monoclinic ZrO2 (space group #14), substitutional chlorine on the oxygen site paired with an oxygen self-interstitial / HSE06 (remark: Cl_O–O_i(+5) has rearranged away from the named sites; the host may rearrange around Cl_O–O_i(+5); Cl_O–O_i(+5) may not be converged; the host may rearrange around Cl_O(+3)) / Eb for (Cl_O–O_i)^{5+} from Cl_O^{3+} + O_i^{2+} (energy released on pairing) 0.05 eV
C18H12 (space group C2/c), at 1 GPa / HISS / calculated lowest direct band-gap energy E_dir 3.382 eV / reciprocal of the direction-averaged inverse hole effective mass 1.611 m_e [experiment: C18H12 (C2/c) at ambient pressure: optical gap 3.3 eV (20 K, transmission EELS)]
Cs2MnI6 (space group #225) / r²SCAN+U+rVV10 / saturation magnetization 0.098 T / P(EF) 58 %
BiScO3 (space group C2/c) / r²SCAN / electron DOS effective mass 0.56 m_e / CB effective density of states at 300 K 1.1e+19 per cm³ / energy separation to the next conduction band 0.67 eV / valence-band hole effective mass 3.2 m_e / valence-band density-of-states effective mass 5.3 m_e / effective DOS Nv (T = 300 K) 3e+20 per cm³
MnCo5Ge3 (space group P63/mcm), (0001) surface / r²SCAN / surface energy γ 1.1 J/m^2
Cs3AgF6 (space group #139) / AFQMC on cohesion (with the RPA's size correction) / atomisation energy per atom calculated with AFQMC 3.24 eV atom⁻¹ / relative correlation contribution to the cohesive energy 42.8 %
Gd(OH)S (space group P21/m) / r²SCAN / average QTAIM charge of Gd 2.08 e / average QTAIM charge of O -1.33 e / average QTAIM charge of H 0.59 e / average QTAIM charge of S -1.33 e
Ti5TaFe6 (space group #65) / r²SCAN / Ti 3d orbital occupancy per atom 2.9 / normalized first moment of the occupied Ti 3d projected density of states about EF -2.25 eV / Ta 5d orbital occupancy per atom 4.1 / normalized first moment of the occupied Ta 5d projected density of states about EF -2.98 eV / Fe 3d orbital occupancy per atom 7.0 / normalized first moment of the occupied Fe 3d projected density of states about EF -1.98 eV